{"compound": "Mg4ZnO5", "space_group": "I4/m, tetragonal", "method": "r²SCAN+D3(BJ)", "static dielectric constant": 11.2}
{"compound": "alpha-elemental boron", "space_group": "R-3m, rhombohedral", "system": "+2.4% biaxial strain in the (0001) plane", "experimental value": "unstrained B (β-B, R-3m): static permittivity 13 (at 0.5 MHz)", "method": "r2SCAN", "static dielectric constant": 9.2}
{"compound": "calcium ferrite-type strontium indium oxide", "system": "-3% biaxial strain in the (010) plane", "experimental value": "unstrained SrIn2O4 (Pnma): static permittivity 11.2 (polycrystal, infrared reflectivity)", "method": "r2SCAN", "static dielectric constant": 12.4}
{"compound": "Mg4V2O9", "space_group": "P-3c1", "method": "r2SCAN", "static dielectric constant": 16.4}
{"compound": "Ba4GeP4", "space_group": "P-43n, cubic", "method": "r²SCAN and r²SCAN+rVV10", "static dielectric constant": 18.4}
{"compound": "AgH3NI", "space_group": "P21/m", "method": "r2SCAN", "static dielectric constant": 6.6}
{"compound": "BeCu2SiS4", "space_group": "I-42m", "system": "+3% biaxial strain in the (100) plane, other dimensions held", "method": "r2SCAN", "static dielectric constant": 9.0}
{"compound": "Sr3CaSe4", "space_group": "Pm-3m, cubic", "method": "PBEsol", "static dielectric constant": 12.7}
{"compound": "CaNb2O3(PO4)2", "space_group": "C2/c, monoclinic", "method": "r2SCAN", "static dielectric constant": 21.5}
{"compound": "Mg2Cd3S5", "space_group": "R3m", "system": "at 0.5 GPa", "method": "PBEsol", "static dielectric constant": 8.2}
{"compound": "CuMnGaS3", "space_group": "Cm, monoclinic", "method": "r²SCAN and HSE06", "static dielectric constant": 8.5}
{"compound": "Ca5Si2O8(SO4)", "space_group": "Pnma", "method": "r2SCAN", "static dielectric constant": 8.6}
{"compound": "SrCaN2", "space_group": "C2/m, monoclinic", "method": "r²SCAN and HSE06", "static dielectric constant": 11.8}
{"compound": "CuPS3", "space_group": "P4_2/mnm, tetragonal", "method": "r2SCAN", "static dielectric constant": 8.4}
{"compound": "Ba3Se2S", "space_group": "P-3m1", "method": "r²SCAN and r²SCAN+rVV10", "static dielectric constant": 12.2}
{"compound": "SrCa4CdSe6", "space_group": "C2/m", "system": "-2.4% biaxial strain in the (010) plane", "method": "r2SCAN", "static dielectric constant": 15.3}
{"compound": "Sr2HgF6", "space_group": "Immm", "method": "PBEsol", "static dielectric constant": 9.0}
{"compound": "Mg2AgInS4", "space_group": "Cm, monoclinic", "method": "PBEsol", "remark": "doubtful", "static dielectric constant": 9.4}
{"compound": "Ba2Zr3O8", "space_group": "C2/m, monoclinic", "method": "r2SCAN", "static dielectric constant": 17.4}
{"compound": "kiddcreekite Cu6SnWS8", "method": "r2SCAN", "static dielectric constant": 8.3}
{"compound": "NaCuSe", "space_group": "P4/nmm, tetragonal", "method": "r2SCAN", "static dielectric constant": 14.5}
{"compound": "Ba5CrN5", "space_group": "C2/m, monoclinic", "method": "r²SCAN and r²SCAN+rVV10", "static dielectric constant": 22.1}
{"compound": "SrBaO4", "space_group": "C2/m, monoclinic", "method": "PBEsol", "static dielectric constant": 15.8}
{"compound": "K2PdS2", "space_group": "Cmc2_1, orthorhombic", "method": "r2SCAN", "static dielectric constant": 8.5}